| formula | space group | system | method | remark | result | experimental value |
|---|---|---|---|---|---|---|
| K3MnH5 | I4/mcm | - | r²SCAN | - | vib. entropy (50 K) 28.8 J/(mol K); vib. entropy (100 K) 81.0 J/(mol K); vib. entropy (200 K) 160.2 J/(mol K); vib. entropy (298 K) 218.7 J/(mol K); vib. entropy (600 K) 342.9 J/(mol K); vib. entropy (1000 K) 446.4 J/(mol K) | - |
| Mo2RuAl4B2 | Pmmn | - | a learned potential, harmonic, on a structure that the potential relaxed and DFT didn't | - | ω_upper/ω_lower of the lowest phonon gap (MLIP, 1 if none) 1; vibrational zero-point energy calculated with a machine learning force field 62.3 meV/atom; MLIP vibrational entropy S_vib at 298 K 167.4 J/(mol K) | - |
| Cs2Pt3O8 | C2/m | - | r²SCAN | - | heat capacity at 50 K and constant volume 68 J/(mol K); heat capacity at 100 K and constant volume 120 J/(mol K); heat capacity at 200 K and constant volume 202 J/(mol K); heat capacity at 298 K and constant volume 251 J/(mol K); heat capacity at 600 K and constant volume 302 J/(mol K); heat capacity at 1000 K and constant volume 316 J/(mol K) | - |
| sulvanite Cu3NbSe4 | P-43m | - | r²SCAN | - | vib. entropy (50 K) 36.0 J/(mol K); vib. entropy (100 K) 104.0 J/(mol K); vib. entropy (200 K) 212.8 J/(mol K); vib. entropy (298 K) 285.6 J/(mol K); vib. entropy (600 K) 420.8 J/(mol K); vib. entropy (1000 K) 521.6 J/(mol K) | - |
| amorphous Ge15Sb54Se31 (at.%) | - | - | r2SCAN+rVV10 | a learned potential made the glass | vibrational entropy at 300 K 5.36 k_B per atom; energy of zero-point motion 21.9 meV/atom | - |
| MgZrNi2 | Fm-3m | - | PBEsol+DMFT | - | Sommerfeld coefficient γ 7.912 mJ/(mol K²) | - |
| ZrRu2N | P4/nmm | - | PBEsol+DMFT | - | Sommerfeld coefficient γ 15.808 mJ/(mol K²) | - |
| ZrRh2Zn | P4/mmm | - | r²SCAN | - | distance to the convex hull 70 meV/atom; cohesive energy Ec 5.29 eV atom⁻¹; N(EF) 0.38 per eV per atom; Sommerfeld parameter γ from the bare DOS at EF 3.56 mJ/(mol K²); mass density 9.73 g/cm³ | - |
| ZnNiO2 | R-3m | - | r2SCAN+U | - | heat capacity at 50 K and constant volume 9.2 J/(mol K); heat capacity at 100 K and constant volume 34.8 J/(mol K); heat capacity at 200 K and constant volume 68.8 J/(mol K); heat capacity at 298 K and constant volume 82.8 J/(mol K); heat capacity at 600 K and constant volume 95.2 J/(mol K); heat capacity at 1000 K and constant volume 98.0 J/(mol K) | - |
| LaCuSi | P6_3/mmc | - | ab initio molecular dynamics (r2SCAN, at a learned potential's melting point) | - | melting enthalpy ΔHm from first-principles molecular dynamics 93.6 kJ/mol; relative volume change upon fusion 3.8 %; mean atomic volume of the crystal at the computed melting point from first-principles molecular dynamics 22.88 Å³ per atom; DFT-MD liquid density ρL at the computed Tm 5.37 g/cm³; average atomic diffusion coefficient in the melt at the calculated melting point (AIMD) 1.7 10⁻⁵ cm²/s; liquid-phase Fermi-level DOS from first-principles molecular dynamics at the computed melting point 0.57 per eV and atom | - |
| MgZr2Mo | P4/mmm | (110) surface, 4.8 Å film | PBEsol+DMFT | - | Sommerfeld coefficient γ 12.160 mJ/(mol K²) | - |
| Ta2VRu | P4/mmm | - | PBEsol+DMFT | - | Sommerfeld coefficient γ 4.844 mJ/(mol K²) | - |
| Sr2RhZn5 | I4mm | - | r²SCAN | - | distance to the convex hull 99 meV/atom; cohesive energy Ec 2.28 eV atom⁻¹; N(EF) 0.57 per eV per atom; Sommerfeld parameter γ from the bare DOS at EF 10.80 mJ/(mol K²); mass density 5.39 g/cm³ | - |
| Tm2CdGe2 | P4/mbm | - | r²SCAN | - | distance to the convex hull 0.0 meV/atom; N(EF) 0.27 per eV per atom; Sommerfeld parameter γ from the bare DOS at EF 3.15 mJ/(mol K²); mass density 9.27 g/cm³ | - |
| Y11Co4Al9 | Cmmm | - | r²SCAN | - | distance to the convex hull 23 meV/atom; cohesive energy Ec 4.40 eV atom⁻¹; N(EF) 0.50 per eV per atom; Sommerfeld parameter γ from the bare DOS at EF 28.6 mJ/(mol K²); mass density 4.65 g/cm³ | - |
| NaIn3 | Pnma | temperature: melting, phases: both | ab initio molecular dynamics (r2SCAN, at a learned potential's melting point) | - | melting enthalpy ΔHm from first-principles molecular dynamics 27.2 kJ/mol; relative volume change upon fusion 2.3 %; DFT-MD liquid density ρL at the computed Tm 5.25 g/cm³; liquid-phase Fermi-level DOS from first-principles molecular dynamics at the computed melting point 0.40 per eV and atom; mean atomic volume of the crystal at the computed melting point from first-principles molecular dynamics 28.40 Å³ per atom | - |
| Rh9Ir2Pt | P4/mmm | - | r²SCAN | - | distance to the convex hull 4 meV/atom; cohesive energy Ec 5.76 eV atom⁻¹; N(EF) 1.17 per eV per atom; Sommerfeld parameter γ from the bare DOS at EF 33.2 mJ/(mol K²); mass density 14.97 g/cm³; formation enthalpy with spin-orbit coupling -0.029 eV atom⁻¹ | - |
| Ti6Ge2As | P-62m | - | r²SCAN | - | distance to the convex hull 0.0 meV/atom; cohesive energy Ec 5.08 eV atom⁻¹; N(EF) 0.36 per eV per atom; Sommerfeld parameter γ from the bare DOS at EF 7.56 mJ/(mol K²); mass density 5.80 g/cm³ | - |
| Cu2CdSnTe3S | Cm | - | r2SCAN+rVV10 | - | heat capacity at 50 K and constant volume 87.2 J/(mol K); heat capacity at 100 K and constant volume 146.4 J/(mol K); heat capacity at 200 K and constant volume 182.4 J/(mol K); heat capacity at 298 K and constant volume 191.2 J/(mol K); heat capacity at 600 K and constant volume 197.6 J/(mol K); heat capacity at 1000 K and constant volume 198.4 J/(mol K) | - |
| Co3Ir | Pmm2 | - | r²SCAN | - | distance to the convex hull 31 meV/atom; cohesive energy Ec 5.29 eV atom⁻¹; N(EF) 0.87 per eV per atom; Sommerfeld parameter γ from the bare DOS at EF 8.24 mJ/(mol K²); mass density 12.98 g/cm³; formation enthalpy with spin-orbit coupling 0.025 eV atom⁻¹ | - |
| SiO2 | Cc | - | r²SCAN | - | vib. entropy (50 K) 4.5 J/(mol K); vib. entropy (100 K) 12.0 J/(mol K); vib. entropy (200 K) 28.8 J/(mol K); vib. entropy (298 K) 44.1 J/(mol K); vib. entropy (600 K) 81.9 J/(mol K); vib. entropy (1000 K) 115.5 J/(mol K) | standard entropy 43.89 J/(mol K) (298.15 K, assessed calorimetric data) |
| Tb3FeAlS7 | P6_3 | - | r²SCAN | - | heat capacity at 50 K and constant volume 73 J/(mol K); heat capacity at 100 K and constant volume 162 J/(mol K); heat capacity at 200 K and constant volume 244 J/(mol K); heat capacity at 298 K and constant volume 271 J/(mol K); heat capacity at 600 K and constant volume 292 J/(mol K); heat capacity at 1000 K and constant volume 296 J/(mol K) | - |
| Ag3Au2Sn | Fddd | - | r²SCAN | - | distance to the convex hull 49 meV/atom; cohesive energy Ec 3.15 eV atom⁻¹; N(EF) 0.26 per eV per atom; Sommerfeld parameter γ from the bare DOS at EF 3.72 mJ/(mol K²); mass density 12.66 g/cm³; formation enthalpy with spin-orbit coupling -0.030 eV atom⁻¹ | - |
| co-substituted Cu3Sn (Ag on 15/30 Cu sites, Pb on 2/10 Sn sites) | - | - | r²SCAN | it fails the test of stability | relative volume of formation -5.67 %; formation energy relative to the pure elements 0.0470 eV/atom; energy relative to competing phases 0.067 eV/atom | - |